DFT results

As measured, Cu3V2O8 (P-1) has a bulk modulus of 52 GPa (high-pressure synchrotron X-ray diffraction). When alpha-Cu3V2O8 is calculated with r²SCAN+U, the bulk elastic modulus is 65 GPa.
When Na4Ga3Ge3O12Br in P-43n is calculated with r2SCAN meta-GGA, the bulk elastic modulus is 57 GPa.
When Na3TaS2Se2 in Fmm2 is calculated with DFT (PBEsol), the bulk elastic modulus is 23 GPa.
We ran DFT (PBEsol) on Y3BiO6 in R-3, no. 148 and found that its bulk elastic modulus is 140 GPa.
When Mg2P2O7 in P42/ncm is calculated with r²SCAN+rVV10, the bulk elastic modulus is 44 GPa.
We ran r2SCAN meta-GGA on CaPd5As2 in Immm, no. 71 and found that its bulk elastic modulus is 120 GPa.
We ran r2SCAN meta-GGA on Sr2CaRh4Sb3 in P-4m2, no. 115 and found that its bulk elastic modulus is 92 GPa.
When Ni3AgSn2Bi in Cm is calculated with DFT (PBEsol), the bulk elastic modulus is 112 GPa.